Calculated properties

With r2SCAN+rVV10, we obtain for monoclinic NaPtCl5 in C2/c a Na-site Vzz of -1.03 ×10²¹ V/m², a sodium electric field gradient (EFG) asymmetry parameter of 0.73, a magnitude of the Na quadrupole coupling constant of 2.60 MHz and a Na NQR frequency ν_NQR (highest line) of 1.41 MHz. With SOGGA, we obtain for rhombohedral TlUF6 in R-3 an elastic stiffness c44 of 4.46 GPa, a largest local magnetic moment (spin contribution) of 1.068 μ_B, a Poisson's ratio (Hill) of 0.289, a polycrystalline longitudinal sound velocity of 1.960 km/s, a transverse elastic wave velocity in the polycrystal of 1.068 km/s and an elastic-constant Debye temperature TD of 137.3 K. With r²SCAN, we obtain for Y7Co2Te2 in Imm2 a formation energy of -0.62 eV/atom. Calculations on a neutral vacant Fe site in tetragonal Mn2FeAl3 in P4/mmm (at the Fe-rich extreme) with r²SCAN yield a formation energy before relaxation of 1.06 eV and a variation of the total magnetic moment of 3.9 μ_B. With the relaxation of a second structure type (r2SCAN), we obtain for cubic NaCaSb in F-43m a ΔEg (DFT, original → ZrBeSi-type structure) of -1.52 eV and a ΔV/V for the transformation to the ZrBeSi structure type of -14.9 %. Calculations on cubic LaRhTe in F-43m with r2SCAN+rVV10 yield an average vibrational frequency of the lanthanum atoms of 123 cm⁻¹, an average vibrational frequency of the rhodium atoms of 80 cm⁻¹ and an average vibrational frequency of the tellurium atoms of 115 cm⁻¹. With PET-OMat-S (machine-learned potential), we obtain for hexagonal ZrPtGa in P6_3/mmc a formation energy of -0.92 eV/atom. With r²SCAN, we obtain for orthorhombic NbFeCo in Imma an elastic tensor component C11 of 250 GPa, an elastic tensor component C12 of 103 GPa, an elastic tensor component C13 of 139 GPa, an elastic tensor component C22 of 323 GPa, an elastic tensor component C23 of 145 GPa and an elastic tensor component C33 of 308 GPa. Calculations on monoclinic YbInBr4 in P2/m with r2SCAN+rVV10 yield a formation energy of -1.51 eV/atom. Calculations on the (010) surface of HgGeSe in P21/m (7.9 Å film) with r²SCAN yield a surface EA of 4.10 eV. With HSE06 with spin–orbit coupling, we obtain for n-type carriers in rhombohedral SrZr4(AsO4)6 in R-3 a Seebeck coefficient (1e+18 cm⁻³ doping, 300 K) of -681 μV K⁻¹, a Seebeck coefficient (1e+19 cm⁻³ doping, 300 K) of -482 μV K⁻¹, a Seebeck coefficient (1e+20 cm⁻³ doping, 300 K) of -284 μV K⁻¹ and a Seebeck coefficient (1e+21 cm⁻³ doping, 300 K) of -83 μV K⁻¹. With r2SCAN with HSE06 band edges, we obtain for antisite F on the O sublattice in hexagonal Sr5V3O12F in P6_3/m (crystallographic site 12i, (x, y, z) = (0.09, 0.34, 0.57)) (remark: further charges may be stable) a ZPL position for hole capture by a center of charge 0 of 3.75 eV, an E_rel (h⁺ capture at q = 0) of 1.31 eV, an average vibrational quantum for hole capture by a center of charge 0 of 70 meV, a lower bound on the HR factor for hole capture at charge 0 of 18.8, a classical barrier for nonradiative hole capture in charge state 0 of 1.13 eV and a luminescence band maximum for radiative capture of a hole by the defect with charge 0 of 2.44 eV. Calculations on the complex formed by substitutional B on the Si site and antisite Si on the Hf sublattice in hafnon (HfSiO4) with r²SCAN (remark: the host may rearrange around B_Si–Si_Hf(+2)) yield a metastable double donor level (+2/+1) above Ev of -0.07 eV. With r2SCAN+rVV10, we obtain for the (010) face of monoclinic Cu(OH)F in P2_1/c (outermost layer CuF, subsurface OH, from the bulk band edges) a surface ionization potential (IP) of 6.40 eV. With HSE06, we obtain for tetragonal Zr2MnZn in P4/mmm (under an applied pressure of 2.5 GPa) a computed bandgap energy of 0.00 eV. With r²SCAN, we obtain for La2Hf2O5S2 in I4/mmm (at 600 K) a frequency at 50% cumulative lattice thermal conductivity of 61 cm⁻¹ and a frequency at 90% cumulative lattice thermal conductivity of 256 cm⁻¹. Calculations on tetragonal FeBi2 in I4/mcm (ferromagnetic alignment) with r²SCAN yield a magnetic moment of 0.85 Bohr magnetons per atom. Calculations on ScHf2Ni4Si4 in Immm with r²SCAN yield an elastic tensor component C44 of 108 GPa, an elastic tensor component C55 of 112 GPa and an elastic tensor component C66 of 127 GPa. Calculations on γ′-Ni3Al with AM05 yield a density of states N(E) averaged over approximately EF ± 0.2 eV of 0.968 states/eV per atom, a mean carrier speed at the Fermi energy of 2.303 10⁵ m/s, a spin polarization around the Fermi energy of -33.00 % and a largest local magnetic moment (spin contribution) of 0.225 μ_B. In the lab, it shows an ordered moment of 0.075 μB (cubic Cu3Au type (L1_2), for Ni, magnetisation). With r2SCAN+U, we obtain for rhombohedral MgTi2VO6 in R3 a separation of the two highest valence bands in the VBM spin channel of 0.10 eV. With r²SCAN, we obtain for rhombohedral BaCa2(PO4)2 in R-3 a hole effective mass in the ab plane of 7.4 mₑ and a c-axis hole mass mh,c of 4.8 mₑ. With r2SCAN with HSE06 band edges, we obtain for substitutional N on the O site in alpha-cristobalite GeO2 in P4_12_12 (under the most favorable growth conditions for the defect) a midgap formation energy of 2.96 eV. With r2SCAN+U, we obtain for Sr2SnVO6 in P21/c a magnetic moment on the vanadium atom of 0.80 μ_B. Calculations on NaCrW2O8 in P2/c with r2SCAN+U yield an elastic tensor component C11 of 139 GPa, an elastic tensor component C12 of 65.2 GPa, an elastic tensor component C13 of 68.5 GPa, an elastic tensor component C22 of 173 GPa, an elastic tensor component C23 of 71.3 GPa and an elastic tensor component C33 of 257 GPa. With r2SCAN+rVV10, we obtain for the (100) face of monoclinic CrSeS in C2/m an E_vac − EF of 6.15 eV. With r²SCAN, we obtain for tetragonal TiNbPd in P4/nmm a NN Ti–Pd separation of 2.66 Å and a shortest Nb–Nb distance of 2.75 Å. With r2SCAN+U, we obtain for triclinic MgCrV(PO4)2(OH)2 in P-1 a magnitude of the Cr quadrupole coupling constant of 4.38 MHz, a Cr NQR frequency ν_NQR (highest line) of 2.50 MHz, a V-site Vzz of -8.12 ×10²¹ V/m², a vanadium electric field gradient (EFG) asymmetry parameter of 0.34, a magnitude of the V quadrupole coupling constant of 10.2 MHz and a V NQR frequency ν_NQR (highest line) of 2.16 MHz. With HSE06 with spin–orbit coupling, we obtain for n-type carriers in orthorhombic GeRuSe in Pmn2_1 a Seebeck coefficient (1e+18 cm⁻³ doping, 600 K) of -606 μV K⁻¹, a Seebeck coefficient (1e+19 cm⁻³ doping, 600 K) of -409 μV K⁻¹, a Seebeck coefficient (1e+20 cm⁻³ doping, 600 K) of -224 μV K⁻¹ and a Seebeck coefficient (1e+21 cm⁻³ doping, 600 K) of -83 μV K⁻¹. With HSE06, we obtain for Ba4Ag4Ge2Te9 in Pbam a computed bandgap energy of 0.80 eV. With r2SCAN with HSE06 band edges, we obtain for substitutional Nd on the Ag site in tetragonal AgZnVO4 in I-4 (chemical potentials set by the host's decomposition products) (remark: further charges may be stable) a midgap formation energy of 3.00 eV. With r²SCAN, we obtain for a chemically disordered alloy of (GaxY1−x)2Se3 (x = 0.625) in Cc (remark: The cell didn't keep the structure that is given, since its atoms moved up to 2.6 Å from their sites, so its values are those of a distorted form) an enthalpy of mixing of -28.6 meV/atom, a regular solution parameter Ω of -0.305 eV per shared site, a density ρ of 4.76 g/cm^3 and a deviation from Vegard's law, (V − V_Vegard)/V_Vegard of -8.7 %. Calculations on hexagonal Hf3Pd2Al3 in P-62m (uniaxial strain ε = -1% along [1-100]) with PET-MAD-S 1.6 (machine-learned potential) yield a volume of 18.1 Å³ per atom.